Mn2Fe3Ni2 in I4mm, -3% biaxial strain in the (110) plane
functional: PBEsol+DMFT
electronic heat capacity coefficient γ: 57.204 mJ/(mol K²)

calcium cobalt antimonide (CaCoSb2) in P4/nmm
functional: PBEsol+DMFT
electronic heat capacity coefficient γ: 12.640 mJ/(mol K²)

Mg3RhGa2 intermetallic in Immm
functional: PBEsol+DMFT
electronic heat capacity coefficient γ: 6.336 mJ/(mol K²)

Co4Pd3 intermetallic in I4/mmm
functional: PBEsol+DMFT
electronic heat capacity coefficient γ: 203.84 mJ/(mol K²)

CoSn2 in I4/mcm
functional: PBEsol+DMFT
electronic heat capacity coefficient γ: 4.692 mJ/(mol K²)

LiMoOsAl in F-43m
functional: PBEsol+DMFT
electronic heat capacity coefficient γ: 0.892 mJ/(mol K²)

Sc2RuIr in Fm-3m, (110) surface, 4.5 Å film
functional: PBEsol+DMFT
electronic heat capacity coefficient γ: 15.420 mJ/(mol K²)

CdI2-type TiTe2, -3% biaxial strain in the (11-20) plane
functional: PBEsol+DMFT
electronic heat capacity coefficient γ: 3.726 mJ/(mol K²)

SrNbO3 in Pnma
functional: PBEsol+DMFT
electronic heat capacity coefficient γ: 5.170 mJ/(mol K²)

Fe6CN2 in P-31m
functional: PBEsol+DMFT
electronic heat capacity coefficient γ: 87.165 mJ/(mol K²)

Ni3Sn in I4/mmm
functional: PBEsol+DMFT
electronic heat capacity coefficient γ: 7.160 mJ/(mol K²)
expt.: Ni3Sn (P63/mmc): Sommerfeld coefficient 9 mJ/(mol K²) (from the heat capacity, on a polycrystal)

Co3RhAl4 intermetallic in Im-3m
functional: PBEsol+DMFT
electronic heat capacity coefficient γ: 8.568 mJ/(mol K²)

HfW2TiSi4 in Pm
functional: PBEsol+DMFT
electronic heat capacity coefficient γ: 5.504 mJ/(mol K²)

TiAgGa intermetallic in P63/mmc, +1.5% biaxial strain in the (0001) plane
functional: PBEsol+DMFT
electronic heat capacity coefficient γ: 9.933 mJ/(mol K²)

Pd8Ag intermetallic in I4/mmm, (110) face, 11.7 Å film
functional: PBEsol+DMFT
electronic heat capacity coefficient γ: 41.976 mJ/(mol K²)

CoAu4Ni2Cu intermetallic in P4mm
functional: PBEsol+DMFT
electronic heat capacity coefficient γ: 38.496 mJ/(mol K²)

ordered BaMnRhAs1.5P0.5 in C2
functional: PBEsol+DMFT
electronic heat capacity coefficient γ: 12.365 mJ/(mol K²)

CoPt3Ni3 intermetallic in R3m, (11-20) face, 4.0 Å film
functional: PBEsol+DMFT
electronic heat capacity coefficient γ: 158.62 mJ/(mol K²)

Co2Sn3 intermetallic in P-3m1
functional: PBEsol+DMFT
electronic heat capacity coefficient γ: 7.595 mJ/(mol K²)

Ta5Ru in C2/m
functional: PBEsol+DMFT
electronic heat capacity coefficient γ: 10.116 mJ/(mol K²)

Ti2Cu3 intermetallic in Cmcm, +1.5% shear strain between [001] and [100]
functional: PBEsol+DMFT
electronic heat capacity coefficient γ: 30.265 mJ/(mol K²)

titanium tantalum aluminum carbide (Ti3Ta3Al2C4) in P-3m1
functional: PBEsol+DMFT
electronic heat capacity coefficient γ: 9.58 mJ/(mol K²)

niobium vanadium molybdenum silicide (NbVMoSi) in Ama2
functional: PBEsol+DMFT
electronic heat capacity coefficient γ: 6.524 mJ/(mol K²)

WAg2Ni2 in C2/m
functional: PBEsol+DMFT
electronic heat capacity coefficient γ: 2.655 mJ/(mol K²)

CoGe2 in I4/mmm
functional: PBEsol+DMFT
electronic heat capacity coefficient γ: 4.893 mJ/(mol K²)

TiMoRu3Co3 intermetallic in P-4m2
functional: PBEsol+DMFT
electronic heat capacity coefficient γ: 28.208 mJ/(mol K²)

Y3RuSn3Ge2 in P-62m, +1.5% uniaxial strain along [1-100]
functional: PBEsol+DMFT
electronic heat capacity coefficient γ: 10.962 mJ/(mol K²)

PtNi4Al5 intermetallic in P4/m, -2% biaxial strain in the (001) plane
functional: PBEsol+DMFT
electronic heat capacity coefficient γ: 9.42 mJ/(mol K²)

HfVBi intermetallic in I4/mmm
functional: PBEsol+DMFT
electronic heat capacity coefficient γ: 17.436 mJ/(mol K²)

RuBi2O6 in C2/m, -0.8% biaxial strain in the (100) plane
functional: PBEsol+DMFT
electronic heat capacity coefficient γ: 5.913 mJ/(mol K²)

iron cobalt nitride (Fe3CoN4) in P-43m
functional: PBEsol+DMFT
electronic heat capacity coefficient γ: 13.360 mJ/(mol K²)

TiCo2PtAl2 intermetallic in Amm2, on the lattice of TiCo2NiAl2
functional: PBEsol+DMFT
electronic heat capacity coefficient γ: 14.838 mJ/(mol K²)